Calculated properties

NdYO2(O2) in Cm / DFT-r2SCAN / V/N 13.7 A^3/atom
SrNb8O14 in Pbam, evaluated at temperature T = 600 K / DFT-r2SCAN / frequency ω at which the normalized cumulative κL of 100 nm grains reaches 50% 89 1/cm / frequency ω at which the normalized cumulative κL of 100 nm grains reaches 90% 268 1/cm
Ca3MnO4 in Pmmm / r2SCAN+U / elastic stiffness C11 236 GPa / elastic stiffness C12 69.1 GPa / elastic stiffness C13 74.7 GPa / elastic stiffness C22 234 GPa / elastic stiffness C23 68.7 GPa / elastic stiffness C33 235 GPa
BaPr2NiO5 in Immm / r2SCAN+U / electron effective mass along c 0.59 m_e / me*[010] 0.88 m_e / me*[100] 3.0 m_e
VCl2·2H2O in C2/m / r2SCAN+U+rVV10 shifted to the HSE06 gap / real part of the refractive index for E ∥ b at 589 nm 1.66 / refractive index at 589 nm in a direction 35° from the a axis 1.69 / refractive index (589 nm, 42° from c) 1.76
Y5AgCu2 in I4/mcm, point defect Vac_Y[0] (14-fold site), vs. pure elements, 32 atoms/cell / DFT-HSE06 (remark: doubtful: it includes the strain energy of another functional's geometry) / ΔEf 0.95 eV
Tm2Ni2In in Cmmm / DFT-r2SCAN / Tm-5d N(EF) per eV per Tm atom 0.44 / Ni-3d N(EF) per eV per Ni atom 0.38 / In-5s N(EF) per eV per In atom 0.037 / In-5p N(EF) per eV per In atom 0.42
Li4ZnTeO6 in C2/c / DFT-HSE06 / V/N 9.3 A^3/atom
KCuPdSe5 in P21/m / DFT-r2SCAN / V/N 24.9 A^3/atom
AuSn2Bi3 in Cc / DFT-HSE06 / enthalpy of formation 0.10 eV/atom
HfPt5P in P4/mmm / DFT-r2SCAN / imaginary part of the dielectric constant due to interband transitions at 0.5 eV 24 / imaginary part of the dielectric constant due to interband transitions at 0.75 eV 26 / imaginary part of the dielectric constant due to interband transitions at 1 eV 28 / imaginary part of the dielectric constant due to interband transitions at 1.25 eV 26 / imaginary part of the dielectric constant due to interband transitions at 1.5 eV 27 / imaginary part of the dielectric constant due to interband transitions at 2 eV 26
Zn2AlCr3S8 in R-3m, evaluated at temperature T = 300 K / DFT-r2SCAN / median mean free path (MFP) of heat-conducting phonons 190 nm / median group velocity of heat-carrying phonons 3.4 km/s / median phonon lifetime (heat-carrying modes) 48 ps
Ba2PdAu6Si in R-3m / DFT-r2SCAN / Ba-5d N(EF) per eV per Ba atom 0.53 / Pd-4d N(EF) per eV per Pd atom 0.28 / Au-5d N(EF) per eV per Au atom 0.070 / Si-3p N(EF) per eV per Si atom 0.29
Rh(111) grown on MnTiO3(0001) / r2SCAN+rVV10 / minimum distance across the interface d_min 2.24 Å / interface dipole Δ 1.87 eV
CsK2CeI6 in R3 / r2SCAN+U / energy offset ΔE to the next same-spin valence band 0.64 eV / energy offset to the valence-band maximum of the other spin channel 0.65 eV
MgTiFe4 in F-43m / DFT-PBEsol (remark: doubtful) / softest optical mode frequency at q = 0 (negative if unstable) 197.8 1/cm
Ba2Cu3O6 in P2/m / DFT-r2SCAN / electron m* at 7° relative to the c axis 1.0 m_e / electron effective mass at 7° from the normal to the bc plane 4.2 m_e / me*[010] 6.3 m_e
Rb2AgAlH6 in I4/mmm / DFT-r2SCAN / energy separation between the two highest valence bands 2.79 eV
non-crystalline 66.3ZrO2-14.3La2O3-19.4HfO2 (mol%) / r2SCAN+rVV10 (remark: a learned potential made the glass) / density 6.25 g/cm3
epsilon-dititanium nitride / DFT-r2SCAN / unscreened Drude ħω_p 3.95 eV / lowest bare plasma energy over all polarisations 3.14 eV / lowest plasmon frequency 9.32 eV / solar absorptance αs (opaque) 47 % / luminous transmittance of a 10 nm thick film 23 % / width of the hyperbolic frequency range 0.00 eV
Tl3In3SnI8 in R-3m / r2SCAN+rVV10 / Vzz at the Sn nucleus 0.055 ×10²¹ V/m² / asymmetry parameter η of the Sn EFG tensor 0.00
CoPtZnO4 in Imma / PET-OMat-S (machine-learned potential) (remark: without LO-TO splitting) / top zone-centre optical mode 589 1/cm
YP5 in P21/m / r2SCAN+SOC (remark: The undoped crystal's own electrons and holes change the coefficient by 10 μV/K or more up to 10¹⁹ per cm³ at 600 K and up to 10²⁰ at 900 K, and the second set's often at heavier doping and lower temperature too. Those values, of which some even have their sign reversed, hang on the gap, and on giving electrons and holes the same relaxation time. r2SCAN usually makes a gap too narrow. HSE06 gives these bands a gap of 0.70 eV) / intrinsic Seebeck coefficient along the direction of highest electrical conductivity at 600 K -124 μV/K / intrinsic Seebeck coefficient along the direction of highest electrical conductivity at 900 K -120 μV/K / 300 K undoped thermopower along the axis of second-highest σ -374 μV/K / 600 K undoped thermopower along the axis of second-highest σ -255 μV/K / 900 K undoped thermopower along the axis of second-highest σ -213 μV/K
Cr2Te2Se in R-3m / r2SCAN+rVV10 / Vzz at the Se nucleus 0.94 ×10²¹ V/m² / asymmetry parameter η of the Se EFG tensor 0.00
C19H13ClO2 in P21 / r2SCAN+rVV10 / mean net atomic charge of C from Bader analysis 0.08 e / mean net atomic charge of H from Bader analysis 0.08 e / mean net atomic charge of O from Bader analysis -1.07 e / mean net atomic charge of Cl from Bader analysis -0.27 e
In4GaSb5 in Imm2 / PBEsol+D3(BJ) / calculated VBM–CBM gap 0.00 eV [experiment: Ga0.2In0.8Sb (alloy, F-43m): band gap 0.23 eV (polycrystal, 300 K, electrical and optical)]
NiP2S6 in C2 / r2SCAN+rVV10 / ratio of bulk to shear moduli (K/G) 1.72 / longitudinal sound velocity vL 4.31 km/s / shear sound velocity 2.46 km/s / Debye-averaged speed of sound 2.74 km/s / θ_Debye 300 K / minimum lattice thermal conductivity 0.70 W/(m K)
Ni2Pd in Immm / DFT-PBEsol / ρ(300 K) 2.3 μΩ·cm
Wadsley–Roth Nb9O21(PO4) in I-4 / DFT-r2SCAN / V/N 13.4 A^3/atom [experiment: volume 13.31 Å³/atom (diffraction)]
Sr2Sc2O5 in P4/mmm, CB electrons / r2SCAN+SOC / thermoelectric power at 900 K and a carrier density of 1e+18 cm⁻³ -604 μV/K / thermoelectric power at 900 K and a carrier density of 1e+19 cm⁻³ -407 μV/K / thermoelectric power at 900 K and a carrier density of 1e+20 cm⁻³ -216 μV/K / thermoelectric power at 900 K and a carrier density of 1e+21 cm⁻³ -69 μV/K
KSrCuH4 in P21/m / DFT-HSE06 / calculated VBM–CBM gap 3.61 eV
Fe5Rh in P4/mmm / DFT-r2SCAN / Fe-3d N(EF) per eV per Fe atom 0.44 / Rh-4d N(EF) per eV per Rh atom 0.16